Computed values

- tetragonal Cu2 Te4 W1 (P-42m, No. 111): HSE06 hybrid DFT computed band gap Eg 0.8 eV
- orthorhombic Ag2 Ba1 Ga6 Sr1 (Amm2, No. 38): HISS computed band gap Eg 0.0 eV
- rhombohedral Cl1 Gd1 H1 (R-3m, No. 166): HSE06 hybrid DFT computed band gap Eg 0.0 eV
- ZrSi2O6 (C2/c): HSE06 with spin-orbit coupling computed band gap Eg 6.8 eV
- ε-molybdenum trioxide, ε_biax = +4.5% in the (001) plane: HSE06 hybrid DFT computed band gap Eg 3.8 eV; vs experimental value: unstrained MoO3 (α): band gap 3.0 eV (approximate, reported values vary from 2.7 to 3.2 eV)
- tetragonal Ba1 Sb2 Zn1 (P4/nmm, No. 129), ε_biax = +2.4% in the (001) plane, all other strains zero: HSE06 hybrid DFT computed band gap Eg 0.0 eV
- monoclinic B2 Ba2 Ni1 O6 (C2/m, No. 12): N12-SX computed band gap Eg 4.6 eV
- BaInSnH (P3m1): DD-RSH-CAM computed band gap Eg 0.6 eV
- LiZnN (F-43m): evGW0 computed band gap Eg 2.2 eV; vs experimental value: band gap 1.91 eV (at an unstated temperature)
- gamma-SrRh2As2(100) slab, film thickness 4.0 Å: HSE06 hybrid DFT computed band gap Eg 0.0 eV
- triclinic Cd1 Mg2 Pb1 S1 Se2 Te1 (P1, No. 1): PBEsol+SOC computed band gap Eg 1.3 eV
- monoclinic Hf3 Pd2 Rh2 (C2/m, No. 12): r2SCAN meta-GGA computed band gap Eg 0.0 eV
- monoclinic O1 S5 Zn6 (Pm, No. 6): HSE06 hybrid DFT computed band gap Eg 2.1 eV
- Na4Y3TiS8 (R-3m): HSE06 hybrid DFT computed band gap Eg 2.2 eV
- rhombohedral Am1 B6 O12 Ra2 (R-3, No. 148): HSE06 hybrid DFT computed band gap Eg 1.2 eV
- trigonal As2 Co1 O6 (P-31m, No. 162): r²SCANh computed band gap Eg 3.5 eV